Simulation summary

compound & symmetry & functional & result & observed \\
\hline
PbCuScS3 & Cmcm & r2SCAN, of the electrons alone, at long wavelengths & refractive index (RI) 3.180; optical anisotropy Δn 0.103 & - \\
Tl2HfO3 & Cmcm & r2SCAN meta-GGA & ion-clamped dielectric constant (r²SCAN) 5.55 & - \\
NiO & P63/mmc & HSE06 hybrid DFT & atomic volume 9.2 Å3/atom & NiO (Fm-3m): volume 9.08 Å³/atom (diffraction) \\
KCo2SbAs & I4mm & SevenNet-0 (machine-learned potential) & incompressibility 40 GPa & - \\